Simulation summary

| crystal | space group | system | method | result | experimental value |
|---|---|---|---|---|---|
| monoclinic Cs2CoSeSF | Cm, #8 | - | HSE06 hybrid DFT | unit-cell parameter a 6.476 Å; lattice parameter b 3.742 Å; c-axis length 11.52 Å; density 5.411 g cm⁻³; avg. NN distance r_NN 2.664 Å; lattice angle β of the conventional cell 89.95 degrees | - |
| tetragonal LaYSbO2 | I4mm, #107 | - | r2SCAN meta-GGA | unit-cell parameter a 3.942 Å; c-axis length 13.70 Å; density 5.952 g cm⁻³; avg. NN distance r_NN 2.524 Å | - |
| α-MnMoO4 | - | - | B3LYP | unit-cell parameter a 10.606 Å; lattice parameter b 9.650 Å; c-axis length 7.201 Å; beta 105.60 degrees | a = 10.469, b = 9.516, c = 7.143 Å (single crystal, single-crystal X-ray diffraction, on the paper's own axes) |
| orthorhombic In2Al2NP3 | Amm2, #38 | -4.5% biaxial strain parallel to (001) | r2SCAN meta-GGA | unit-cell parameter a 3.716 Å; lattice parameter b 7.292 Å; c-axis length 11.33 Å; density 4.225 g cm⁻³; avg. NN distance r_NN 2.192 Å; shortest Al nearest-neighbour distance 1.931 Å | - |